r2SCAN+rVV10 run on Li2PdPt [#187] finished: volume = 13.5 Å^3/atom
DFT-r2SCAN run on Y3Ir4Zn7 [#71] finished: volume = 17.6 Å^3/atom
HSE06+D3 run on tetragonal bismuth oxyiodide [#129] finished: volume = 23.2 Å^3/atom; vs measured: volume = 24.34 Å³/atom (295 K, diffraction)
DFT-r2SCAN run on YTi2Te4 [#12] finished: volume = 28.7 Å^3/atom
DFT-r2SCAN run on La2PdPtGe5As [#99] finished: volume = 20.4 Å^3/atom
DFT-r2SCAN run on Ag3VTe4 [#215] finished: volume = 32.8 Å^3/atom
DFT-PBEsol run on zinc-blende ZnS, +2% uniaxial strain along [110] finished: volume = 19.3 Å^3/atom; vs measured: unstrained ZnS (F-43m): volume = 19.78 Å³/atom (diffraction)
DFT-r2SCAN run on iron oxyfluoride (FeOF) [#109] finished: volume = 10.9 Å^3/atom